Task: estimate the r2SCAN+rVV10 result for In2Bi [Cmcm].
Answer: energy above hull 23 meV/atom, cohesive energy 2.62 eV/atom, states at Fermi level 0.44 per eV per atom, unenhanced Sommerfeld coefficient 3.09 mJ/(mol K²), density 8.53 g/cm³ and formation energy with spin-orbit coupling -0.010 eV/atom
Experiment gives In2Bi (P63/mmc) a Sommerfeld coefficient of 10.62 mJ/(mol K²) (at a low temperature, by relaxation calorimetry, on a polycrystal).

Task: estimate the r2SCAN result for Ba2Pt4AuGa3 [P-4m2].
Answer: energy above hull 103 meV/atom, cohesive energy 4.66 eV/atom, states at Fermi level 0.41 per eV per atom, unenhanced Sommerfeld coefficient 9.8 mJ/(mol K²), density 11.37 g/cm³ and formation energy with spin-orbit coupling -0.753 eV/atom

Q: What does r2SCAN give for W2Mo8Cr [C2/m]?
A: The energy above hull is 56 meV/atom, the cohesive energy is 5.81 eV/atom, the states at Fermi level is 0.52 per eV per atom, the unenhanced Sommerfeld coefficient is 13.4 mJ/(mol K²), the density is 11.65 g/cm³ and the formation energy with spin-orbit coupling is 0.057 eV/atom.

Q: What does r2SCAN give for ordered CaMg0.25Zn0.75 [R-3m]?
A: The energy above hull is 37 meV/atom, the cohesive energy is 1.98 eV/atom, the states at Fermi level is 0.69 per eV per atom, the unenhanced Sommerfeld coefficient is 3.24 mJ/(mol K²) and the density is 3.05 g/cm³.

Task: estimate the r2SCAN result for Rb2Ir3NbO12 [C2].
Answer: energy above hull 22 meV/atom, cohesive energy 4.93 eV/atom, states at Fermi level 0.23 per eV per atom, unenhanced Sommerfeld coefficient 9.9 mJ/(mol K²), density 6.45 g/cm³ and formation energy with spin-orbit coupling -1.422 eV/atom

Task: estimate the r2SCAN result for Co5Ni [Amm2].
Answer: energy above hull 25 meV/atom, cohesive energy 4.70 eV/atom, states at Fermi level 0.77 per eV per atom, unenhanced Sommerfeld coefficient 10.98 mJ/(mol K²) and density 9.22 g/cm³

Task: estimate the r2SCAN result for CeIrAlH2 [P63/mmc].
Answer: energy above hull 76 meV/atom, cohesive energy 4.62 eV/atom, states at Fermi level 0.42 per eV per atom, unenhanced Sommerfeld coefficient 4.95 mJ/(mol K²), density 8.60 g/cm³ and formation energy with spin-orbit coupling -0.743 eV/atom

Task: estimate the r2SCAN result for L21 Ni2NbGa.
Answer: energy above hull 40 meV/atom, cohesive energy 5.00 eV/atom, states at Fermi level 0.52 per eV per atom, unenhanced Sommerfeld coefficient 4.92 mJ/(mol K²) and density 8.90 g/cm³
In the lab, Ni2NbGa (Fm-3m) shows a Sommerfeld coefficient of 6.48 mJ/(mol K²) (Heusler).